Simulation summary

Within HSE06, Li2SnGeS4 (I-42m, tetragonal) is found to have a calculated band gap of 2.4 eV.

A freestanding sheet of ZrTiSe4 was studied in PBEsol, where its calculated band gap equals 0.0 eV.

Within HSE06, zinc-blende InAs (F-43m) (+1.5% uniaxial strain along [111], other dimensions held) is found to have a calculated band gap of 0.3 eV. In experiments on unstrained InAs (F-43m), the band gap is 0.35 eV (bulk).

Zr6BePb2 (P-62m, hexagonal) was studied in PBE, where its calculated band gap equals 0.0 eV.

L12 Pt3In (Pm-3m, cubic) ((001)-plane biaxial strain: -1.5%, cell clamped out of plane) was studied in LDA, where its calculated band gap equals 0.0 eV. Experiment gives unstrained Pt3In (Cu3Au type, Pm-3m) a band gap of 0 eV (a metal, no gap).

Au5Sn (R32, rhombohedral) (uniaxial strain ∥ [0001]: +2.4%) was studied in r2SCAN, where its calculated band gap equals 0.0 eV. When unstrained Au5Sn (R32) is measured, the band gap is 0 eV (a metal, no gap).

Within HSE06, Mg2GeO4 (magnesium orthogermanate) (Imma, orthorhombic) is found to have a calculated band gap of 5.0 eV. Measurements on Mg2GeO4 (spinel, Fd-3m) find an optical gap of 5.1 eV (film, spectroscopic ellipsometry).

Within r2SCAN+rVV10, Na2Li2Cu4S5 (R-3m, rhombohedral) is found to have a calculated band gap of 0.0 eV.

K3P (potassium phosphide) (P63/mmc, hexagonal) was studied in DD-r2SCANH, where its calculated band gap equals 1.4 eV.

Within HSE06, Cs2RbTaS4 (P212121) is found to have a calculated band gap of 3.9 eV.

Within GW (G0W0 from PBE), B4 magnesium sulfide is found to have a calculated band gap of 5.1 eV.

Ge4SSe3 (Pm, monoclinic) was studied in HSE06, where its calculated band gap equals 1.3 eV. Experimentally, GeS0.25Se0.75 (alloy, Pnma) has a band gap of 1.27 eV (nanostructure, diffuse reflectance).

Within HSE06@PBE, Cd2Zn2Se3Te (Pmm2, orthorhombic) (shear strain of +1.2% between the [001] and [010] directions) is found to have a calculated band gap of 1.1 eV.

CsCuSeO3 (P21/m) was studied in r2SCAN, where its calculated band gap equals 3.0 eV.

Within r2SCAN, Cs2HfSeS2 (Cmcm, orthorhombic) is found to have a calculated band gap of 2.3 eV.

Within an optimally tuned hybrid with spin-orbit coupling, WPo3O9 (R-3, rhombohedral) is found to have a calculated band gap of 3.9 eV.

ScBC2 (Amm2, orthorhombic) was studied in r2SCAN, where its calculated band gap equals 0.0 eV.

Within HSE06, ScTeBr (Pmmn, orthorhombic) is found to have a calculated band gap of 1.2 eV.

Tl2SnP2S6 (P-3, trigonal) was studied in DD-r2SCANH with spin-orbit coupling, where its calculated band gap equals 1.3 eV.

Within PBE, AgSeS2 (P2/c, monoclinic) is found to have a calculated band gap of 0.0 eV.

TiGeO4 (I41md) was studied in HSE06, where its calculated band gap equals 3.0 eV.

Within HSE06, a freestanding sheet of WSe2 (tungsten diselenide) (remark: doubtful: the step to a band edge, which was taken from another method's bands, may not hold here) is found to have a calculated band gap of 2.2 eV.

Within HSE06, KOH·2H2O (P4mm, tetragonal) is found to have a calculated band gap of 6.8 eV.

Within HSE06, RbTbSe2 (R-3m, rhombohedral) (remark: 4f levels left out) is found to have a calculated band gap of 2.7 eV.

Within DD-r2SCANH with spin-orbit coupling, sulvanite-type copper tantalum sulfide is found to have a calculated band gap of 3.2 eV. Measurements on Cu3TaS4 (P-43m) find a band gap of 2.75 eV (powder, optical measurement).

Within PBEsol, W4Mo3 (Fmm2, orthorhombic) (uniaxial strain ∥ [010]: -2%) is found to have a calculated band gap of 0.0 eV.

Within HSE06, AgAsSe (P-3m1) is found to have a calculated band gap of 0.0 eV.

B2Se2S (Cmcm, orthorhombic) was studied in HSE06, where its calculated band gap equals 0.9 eV.

Sb2O3 (antimony trioxide) (Cmc21, orthorhombic) (non-spin-polarized) was studied in r2SCAN+rVV10, where its calculated band gap equals 3.2 eV. Experimentally, Sb2O3 (Fd-3m) has an optical gap of 4.0 eV (roughly, for indirect transitions, at an unstated temperature, by optical measurements).

Y2PaCH4 (R3m) was studied in r2SCAN, where its calculated band gap equals 0.0 eV.

Within r2SCAN, OsP2 (P21/m) (no spin) is found to have a calculated band gap of 0.2 eV. Measurements on OsP2 (Pnnm) find an optical gap of 1.2 eV (at 300 K, by optical reflectance, on a polycrystal).

Within r2SCAN, TlBiTe2 (R-3m) is found to have a calculated band gap of 0.7 eV.